Computed values

Crystal & Space group & System & Theory & Result & lab value \\
\hline
ScZnAlO4 & Imma & - & DD-PBE0 & calculated smallest direct gap 6.096 eV & - \\
AlHgSeBr & Cm, No. 8 & - & DD-r²SCANH & calculated smallest direct gap 3.753 eV & - \\
SnGe2Si5 & P-42m & +2% uniaxial strain along [001] & DFT-r2SCAN & calculated smallest direct gap 0.398 eV & - \\
arsenic triselenide & C2/m, No. 12 & - & rev-vdW-DF2 & calculated smallest direct gap 0.558 eV & As2Se3 (phase not stated): smallest direct gap 2.0 eV (single crystal, 300 K, optical absorption) \\
niobium nitride & I4₁md, No. 109 & -1.2% biaxial strain parallel to (001) & mBJ & calculated smallest direct gap 0.961 eV & - \\
Cs6TeSO8F2 & F-43m & +3% biaxial strain in the (111) plane & DD-r²SCANH & calculated smallest direct gap 6.747 eV & - \\
AlPdHfLi & F-43m, No. 216 & - & sX-LDA & calculated smallest direct gap 0.931 eV & - \\
GeAs₄STe₆ & P-3m1, No. 164 & +1% biaxial strain parallel to (0001) & SCAN+rVV10 & calculated smallest direct gap 0.431 eV & - \\
PbBrI & R-3m, No. 166 & 3 GPa & LDA (VWN) & calculated smallest direct gap 1.688 eV & - \\
ordered In₀.₂₅Ga₀.₅Al₀.₂₅As & Pmm2, No. 25 & +0.8% biaxial strain parallel to (001) & r²SCANh & calculated smallest direct gap 1.320 eV & - \\
ordered Mg₀.₈Zn₀.₂O & R-3m, No. 166 & 6 GPa & TASK & calculated smallest direct gap 5.599 eV & - \\
Sn₃Pb₃SeS₅ & Cm, No. 8 & +0.75% biaxial strain parallel to (100) & vdW-DF3-opt1 & calculated smallest direct gap 0.966 eV & - \\
BaSrPCl & R3m & - & r²SCANh & calculated smallest direct gap 2.168 eV & - \\
2H-tin disulfide & P-3m1, No. 164 & applied [0001]–[11-20] shear of +2.25% & HSE06+D3 & calculated smallest direct gap 2.807 eV; energy relative to the unstrained cell 0.217 meV/atom; shear stress 0.129 GPa & unstrained SnS2 (P-3m1): smallest direct gap 2.88 eV (optical measurement) \\
PbFI & - & two-dimensional crystal, uniaxial ΔL/L_0 = +2% along the in-plane direction orthogonal to a shortest lattice vector & DFT-HSE06 & calculated smallest direct gap 3.575 eV; energy relative to the unstrained cell 1.329 meV/atom; uniaxial stress, positive in tension 0.945 N/m & - \\
TiSe₂Cl₂ & P-1, No. 2 & - & GLLB-SC & calculated smallest direct gap 1.519 eV & - \\
BaPdH2 & R-3m & - & DFT-PBEsol & calculated smallest direct gap 0.936 eV & - \\
ordered Ga₀.₇₅Al₀.₁₂₅In₀.₁₂₅As₀.₈₇₅Sb₀.₁₂₅ & Cm, No. 8 & - & DFT-HSE06 & calculated smallest direct gap 1.042 eV & - \\
MgCd2S3 & I-4m2 & +1.5% uniaxial strain along [001] & DD-r²SCANH & calculated smallest direct gap 3.272 eV & - \\
alpha-sodium carbonate & - & (0001)-plane biaxial strain: -1.5%, cell clamped out of plane & DFT-r2SCAN & calculated smallest direct gap 4.027 eV & - \\
VZn₂AcN₄ & I-42m, No. 121 & uniaxial strain ∥ [001]: -1% & mBEEF & calculated smallest direct gap 1.740 eV & - \\
LuY₂La₃O₉ & P3m1, No. 156 & (10-10)-plane biaxial strain: -2.25%, cell clamped out of plane & DFT-HSE06 & calculated smallest direct gap 5.057 eV & - \\
InYAl2N4 & P3m1 & -3% biaxial strain in the (0001) plane & mBJ & calculated smallest direct gap 2.334 eV & - \\
ordered ZnS₀.₂₅Se₀.₇₅ & Amm2, No. 38 & uniaxial [010] strain of -1.5%, laterally clamped & LMBJ & calculated smallest direct gap 2.932 eV & - \\